| Compound | Space group | System | Theory | Remark | Result | measured |
|---|---|---|---|---|---|---|
| Ti-V-Ga compound Ti9V3Ga4 | No. 155 | - | DFT-PBEsol | - | average volume per atom 15.0 Å³ per atom | - |
| sodium copper oxide NaCuO | No. 139 | - | r²SCAN+rVV10 | - | average volume per atom 14.6 Å³ per atom | volume 15.27 Å³/atom (diffraction) |
| SrAs | P-62m | - | PET-OMAD-S (machine-learned potential) | - | average volume per atom 29.9 Å³ per atom | - |
| Mo2AsN | P-6m2 | - | DFT-r2SCAN | - | bulk elastic modulus 256 GPa | - |
| beta-MgPd3 | - | - | DFT-r2SCAN | - | net magnetic moment μ 0.00 Bohr magnetons per atom | - |
| terbium scandium nickel antimonide TbScNi2Sb2 | No. 115 | - | DFT-r2SCAN | 4f moments left out | net magnetic moment μ 0.00 Bohr magnetons per atom | - |
| rhombohedral Sb | - | - | optB86b-vdW | - | net magnetic moment μ 0.00 Bohr magnetons per atom | - |
| Rb2Co2O5 | Cmce | - | r²SCAN+U | - | maximum local magnetic moment 2.79 Bohr magnetons; μ0M 0.00 T; FM stabilisation energy against the most favourable competing order -498.8 meV per magnetic atom | - |
| IrPt3Al4H | R3 | no spin | DFT-r2SCAN | - | formation enthalpy -0.83 eV/atom | - |
| Cs-Bi compound CsBi2 | No. 227 | - | optB88-vdW | - | calculated electronic band gap 0.00 eV | band gap 0 eV (a metal, no gap) |
| potassium chromium selenide KCrSe2 | No. 166 | start: HSE06 | G0W0 from HSE06 | - | G₀W₀(HSE06) fundamental gap 2.34 eV; smallest same-spin direct gap from G0W0 on top of HSE06 2.78 eV; splitting between majority- and minority-spin conduction band edges in HSE06-based G0W0 0.77 eV; VBM spin splitting (G0W0, HSE06 starting point) 0.20 eV | - |
| magnesium oxide MgO2 | No. 166 | spin polarization neglected | r²SCAN+rVV10 | - | calculated min. direct gap 3.15 eV | MgO2 (Pa-3): optical gap 4.41 eV (nanostructure, UV-Vis absorption) |
| Y-Cd compound YCd | No. 221 | - | DFT-PBEsol | - | density of states within about 0.2 eV of the Fermi energy 1.139 states/eV per atom; average Fermi velocity 3.072 10⁵ m/s; Voigt–Reuss–Hill shear modulus 29.11 GPa; E_Hill 75.84 GPa; stiffness matrix element C11 83.40 GPa; stiffness matrix element C12 54.46 GPa | - |
| LuPtSn | P-62m | - | DFT-r2SCAN | - | ρ 13.01 g/cm3; cohesive energy of the solid 5.55 eV/atom; density of states at the Fermi level 0.29 per eV per atom | - |
| Y-Zn compound YZn12 | No. 139 | - | PBE, from the Fermi surface | - | average unscreened plasma frequency 5.62 eV | - |
| lead uranium oxide Pb3UO6 | No. 14 | - | r²SCAN+rVV10 | - | bulk elastic modulus 83 GPa | - |
| potassium mercury arsenide K4HgAs2 | No. 166 | - | DFT-HSE06 | - | calculated electronic band gap 1.42 eV | - |
| AlB2N2P | P3m1 | - | DFT (LDA) | - | average volume per atom 9.3 Å³ per atom | - |
| Ca4Rh3H12 | Im-3m | - | DFT-PBEsol | - | electron-phonon resistivity at 300 K 3.9 μΩ·cm | - |
| IrSn2 | Fm-3m | - | DFT-PBE | - | formation enthalpy -0.27 eV/atom | - |
| ordered BaHf0.5Zr0.5O3 | No. 123 | 3 GPa | vdW-DF | - | calculated electronic band gap 3.41 eV | - |
| ordered NiTe0.25Se0.75 | No. 25 | - | DFT-r2SCAN | - | maximum local magnetic moment 1.08 Bohr magnetons; μ0M 0.00 T; modulus of the electron spin polarization P(EF) 0.0 % | - |
| Ni-In-Ga compound Ni3In4Ga3 | No. 229 | - | DFT-r2SCAN | - | average volume per atom 17.6 Å³ per atom | - |
| B2 MgAg | Pm-3m | +2.4% biaxial strain in the (110) plane | optB88-vdW | doubtful | energy relative to the unstrained structure 8.926 meV per atom | - |